Formula, Space group, Case, Method, Remark, Result, experimental value
Nb2MnBa3O9, No. 164, -, r2SCAN+U, -, magnetic moment 0.00 Bohr magnetons per atom, "saturation moment per atom = 0.3267 μB (polycrystal, in a saturating field, 1.5 K, dc magnetization up to 35 T)"
FeMnP4O12, No. 15, -, r2SCAN+U, -, single-crystal elastic constant C44 60.7 GPa; single-crystal elastic constant C55 33.4 GPa; single-crystal elastic constant C66 31.7 GPa; single-crystal elastic constant C15 4.1 GPa; single-crystal elastic constant C25 -5.4 GPa; single-crystal elastic constant C35 -1.0 GPa, -
"Ca5Si3 on Si(110), with segregated B", -, -, r²SCAN, -, interface energy per unit area 0.58 J m⁻², -
Sr2PdPt, Fm-3m, -, r²SCAN, -, real permittivity ε′ at 633 nm -8.0; Im(ε) at 633 nm 17, -
PdZnKCl6, No. 5, -, HSE, -, theoretical direct gap E_g^dir 1.95 eV, -
orthorhombic perovskite NbKO3, -, +1.12% shear strain between [001] and [100], HISS, -, theoretical E_gap 4.18 eV, -
tetragonal TiH2(101) on an orthorhombic MgGeN2(100) substrate, -, -, r2SCAN+rVV10 with HSE06 band edges, this method failed a lab check: a barrier's change between two metals on one substrate, E_c − E_F at the interface 1.44 eV; E_F − E_v at the interface 2.73 eV, -
cubic SnBaO3, No. 221, -, HSE, -, average volume per atom 14.0 Å³/atom, volume = 13.87 Å³/atom (diffraction)